Computed values

When ZnV4C2S (P-6m2) is calculated with DFT-r2SCAN, the volume is 11.5 Å³ per atom.
We ran PET-OMat-S (machine-learned potential) on Zn3SnSe3Te (P3m1) and found that its volume is 27.8 Å³ per atom.
When CuLa3Ge3 (Imm2) (biaxially strained by -2% in the (001) plane) is calculated with DFT-r2SCAN, the volume is 24.3 Å³ per atom.
When Cr5TlSe8 (C2/m) is calculated with DFT-r2SCAN, the volume is 21.8 Å³ per atom. In experiments on it, the volume is 20.76 Å³/atom (diffraction).
When MoGaTe2 (P-1) is calculated with r²SCAN+rVV10, the volume is 24.7 Å³ per atom.
When GaNiV (I4mm) is calculated with DFT-PBEsol, the volume is 12.3 Å³ per atom.
When Bi4ZnMgBa2 (I-4m2) is calculated with r²SCAN+rVV10, the volume is 32.7 Å³ per atom.
When AlKSe2 (I4/mcm) (biaxially strained by -2.4% in the (001) plane) is calculated with DFT-PBEsol, the volume is 24.3 Å³ per atom.
We ran DFT-r2SCAN on Sn2Pd4CaSr (P-6m2) and found that its volume is 22.3 Å³ per atom.
When Ga4CuFeMg2 (Amm2) is calculated with DFT-r2SCAN, the volume is 16.0 Å³ per atom.
When lanthanum oxytelluride (I4/mmm) is calculated with LAK, the volume is 23.3 Å³ per atom. As measured, La2O2Te (I4/mmm) has a volume of 22.26 Å³/atom (diffraction).
We ran DFT-PBEsol on Mo2Ta2CN3 (P3m1) (ε_[0001] = -1%, uniaxial) and found that its volume is 10.3 Å³ per atom.
We ran rVV10 on HfPd2Ge2 (I4/mmm) and found that its volume is 17.7 Å³ per atom.
When Ti8O13 (R-3) is calculated with DFT-r2SCAN, the volume is 11.5 Å³ per atom.
When ZrTl2Br6 (R-3) is calculated with rVV10, the volume is 32.4 Å³ per atom.
We ran PET-OMat-S (machine-learned potential) on WCoF6 (R-3) and found that its volume is 14.8 Å³ per atom.
We ran DFT-HSE06 on sodium gallium hydride (F-43m) and found that its volume is 14.0 Å³ per atom. Measurements on NaGaH4 (Cmcm) find a volume of 13.32 Å³/atom (diffraction).
We ran DFT-r2SCAN on Ni2Co43Cs (P-31m) and found that its volume is 12.1 Å³ per atom.
When Bi2Sn2PtSe2 (C2/m) is calculated with r²SCAN+rVV10, the volume is 27.0 Å³ per atom.
When InRuNbMg (F-43m) is calculated with DFT-r2SCAN, the volume is 16.9 Å³ per atom.
We ran SevenNet-l3i5 (machine-learned potential) on Zn2Ru3Ge (P2/m) and found that its volume is 14.1 Å³ per atom.
When Na2Ba3O4 (R-3m) is calculated with r²SCAN+rVV10, the volume is 18.6 Å³ per atom.
When SrGeSF (R-3m) is calculated with DFT-r2SCAN, the volume is 22.5 Å³ per atom.
When LaHfSbO6 (P-1) is calculated with r²SCAN+rVV10, the volume is 13.1 Å³ per atom.